Simulation summary

Calculations on LiB6C (Amm2, orthorhombic) with DFT-r2SCAN yield an electron density of states mass of 0.34 m_e, an effective density of conduction states at 300 K of 5e+18 per cm³, a distance to the next conduction band of 2.42 eV, a hole mass of 0.54 m_e, a hole density of states mass of 0.76 m_e and an effective density of valence states at 300 K of 1.7e+19 per cm³.
Calculations on CaMnFeP2 (I-4m2) with DFT-r2SCAN yield a quadrupole coupling size (Mn) of 25.6 MHz, a highest NQR line (Mn) of 7.69 MHz, a field gradient Vzz (Fe) of 3.52 ×10²¹ V/m², a field gradient's asymmetry (Fe) of 0.00, a field gradient Vzz (P) of 1.83 ×10²¹ V/m² and a field gradient's asymmetry (P) of 0.71.
With r2SCAN with HSE06 band edges, we obtain for Ir on GaAs(001) (remark: this method failed a lab check: a barrier's change between two contacts on one III–V crystal; this method failed a lab check: a barrier's change between two nitrides or other such compounds on Si or Ge) an electron barrier of 0.74 eV and a hole barrier of 0.48 eV. Measurements on Ir on GaAs find a Schottky barrier for electrons of 0.91 eV (300 K, n-type; average where reported values spread).
With r2SCAN+rVV10, we obtain for KNaSrCl4 (Imma) an electron effective mass of 0.50 electron masses.
With DFT-r2SCAN, we obtain for SrMg2InSn (I4mm, tetragonal) a permittivity at 633 nm (ε1) of -1.1 and a permittivity at 633 nm (ε2) of 25.
With DFT-r2SCAN, we obtain for Ba6RhAg (R-3, rhombohedral) a site moments (Rh) of 0.06 μB and a site moments (Ag) of -0.04 μB.
Calculations on a (010)-oriented surface of Ag2Mg2SeO6 (C2/m, monoclinic) (terminated by AgMg over 2 O) with DFT-r2SCAN yield a tensile surface stress averaged over directions of 1.3 N/m.
With DFT-r2SCAN, we obtain for Sr5Mo2N7 (P-1, triclinic) a strongest infrared line of 694 cm-1, a strongest infrared line's intensity of 2676 km/mol, a total infrared intensity of 12795 km/mol and a highest polar longitudinal frequency of 870 cm-1.
Calculations on Pd8Sb2Se (C2/m, monoclinic) with DFT-r2SCAN yield a states at the Fermi level per eV per atom of its element (Pd 4d) of 0.27, a states at the Fermi level per eV per atom of its element (Sb 5s) of 0.083, a states at the Fermi level per eV per atom of its element (Sb 5p) of 0.37 and a states at the Fermi level per eV per atom of its element (Se 4p) of 0.47.
Calculations on a (001)-oriented surface of SmEr3S6 (P21/m, monoclinic) (terminated by S over Er, from the bulk band edges) with DFT-HSE06 (remark: 4f levels left out) yield a surface electron affinity of 3.69 eV.
Calculations on C_Si substitutional impurity at the CoSi2(001)∥Si(001) interface, sevenfold-coordinated variant (1.69×10¹⁴ per cm²) with DFT-r2SCAN (remark: another sort of site lies lower; the contact is strongly strained; an idealized interface; this method failed its lab check) yield an energy relative to the main interface site (in place of Si, in the interior of Si) of -0.05 eV, an energy relative to the main interface site (in place of Si, in the seventh atomic layer of Si) of -0.08 eV, an energy relative to the main interface site (in place of Si, in the third atomic layer of Si) of 0.00 eV, an energy relative to the main interface site (in place of Si, in the second atomic layer of Si) of 0.41 eV, an energy relative to the main interface site (in place of Si, in the first atomic layer of Si) of 0.66 eV and an energy relative to the main interface site (as an interstitial, in the interface) of 0.03 eV.
With r2SCAN+U, we obtain for CsCoRe2O8 (C2/m, monoclinic) a nearest neighbours (Re–O) of 1.73 Å, a nearest neighbours (Co–O) of 2.02 Å and a nearest neighbours (Cs–O) of 3.16 Å.
With DFT-r2SCAN, we obtain for ordered Ba0.5Sr1.5Sn (Pmc21, orthorhombic) a bulk over shear modulus of 1.66, a longitudinal sound speed of 3.28 km/s, a transverse sound speed of 1.90 km/s, a mean sound speed of 2.11 km/s, a Debye temperature of 183 K and a minimum lattice thermal conductivity of 0.34 W/(m K).
Calculations on InTiPSe5 (C2/m, monoclinic) with DFT-r2SCAN yield a r2SCAN gap without the coupling of 0.33 eV.
Calculations on the NbSe2(0001)/FePd(101) interface with r2SCAN+rVV10 yield a shortest distance across of 2.48 Å and a contact potential of 1.10 eV.
Calculations on Ta4Zn3 (P6/mmm) with DFT-r2SCAN yield a states at Fermi level with spin-orbit coupling of 0.39 per eV per atom and a cohesive energy with spin-orbit coupling of 5.05 eV/atom.
With DFT-r2SCAN, we obtain for NiPdS2 (P-4m2, tetragonal) a bulk modulus of 112 GPa.
Calculations on HfSi2O6 (C2/c, monoclinic) with DFT-HSE06 yield a calculated least direct gap of 7.52 eV and a calculated band gap with spin-orbit coupling of 7.43 eV.
Calculations on Ti2NiGa2 (P4/mbm) with DFT-r2SCAN yield a reflectance (450 nm) of 53 %, a reflectance (550 nm) of 55 %, a reflectance (633 nm) of 57 % and a reflectance (650 nm) of 57 %.
Calculations on Al4Pb (I4/m, tetragonal) with PET-OMat-S (machine-learned potential) yield a lowest optical phonon at the zone centre (negative if imaginary) of 92.45 cm⁻¹.
With DFT-PBEsol, we obtain for Sc2RuIn (P4/mmm) (at 1.5 GPa) a volume of 18.6 Å³ per atom. In the lab, Sc2RuIn (P4/mmm) at ambient pressure shows a volume of 19.23 Å³/atom (293 K, diffraction).
With DFT-r2SCAN, we obtain for Sr2Au3Ge5 (Ibam, orthorhombic) a nearest neighbours (Au–Ge) of 2.54 Å, a nearest neighbours (Ge–Ge) of 2.63 Å and a nearest neighbours (Sr–Ge) of 3.37 Å.
Calculations on Ge2Pb7C3 (Cm) with optB88-vdW yield a density of states within about 0.4 eV of the Fermi level of 0.376 states/eV per atom.
With DFT-r2SCAN, we obtain for IrInGa (Pnma, orthorhombic) a quadrupole coupling size (Ga) of 20.3 MHz and a highest NQR line (Ga) of 10.4 MHz.
Calculations on a-(La2O3)0.55(Al2O3)0.4(Ta2O5)0.05 with DFT-r2SCAN (remark: a learned potential made the glass) yield a static dielectric constant of 19.403.
Calculations on Sc(SeO3)(OH) (P-1, triclinic) with DFT-r2SCAN yield a formation energy of -1.98 eV per atom.
With r2SCAN+rVV10, we obtain for CsLaIn2Cl6 (R3, rhombohedral) a quadrupole coupling size (La) of 11.2 MHz and a highest NQR line (La) of 2.39 MHz.
Calculations on Cd2Sn2BiAs3 (C2, monoclinic) with PET-MAD-S 1.6 (machine-learned potential) yield a volume of 30.5 Å³ per atom.
With DFT-r2SCAN, we obtain for Ac2Zr2O7 (Fd-3m, cubic) (at 300 K) a frequency below which heat is carried (50%) of 53 cm-1 and a frequency below which heat is carried (90%) of 231 cm-1.
Calculations on V6BP2 (P-62m, hexagonal) with DFT-r2SCAN yield a mean Bader basin volume (V) of 10.1 Å³, a mean Bader basin volume (B) of 11.2 Å³ and a mean Bader basin volume (P) of 17.3 Å³.
Calculations on Ba2AgIn3Sn4 (P-4m2) with DFT-r2SCAN yield a formation energy of -0.43 eV per atom.
With r2SCAN + SOC, we obtain for electrons in K2PdBr4 (P4/mmm) a highest power factor over relaxation time (300 K) of 7.5 ×10¹⁰ W/(m K² s), a highest power factor over relaxation time (600 K) of 20 ×10¹⁰ W/(m K² s) and a highest power factor over relaxation time (900 K) of 29 ×10¹⁰ W/(m K² s).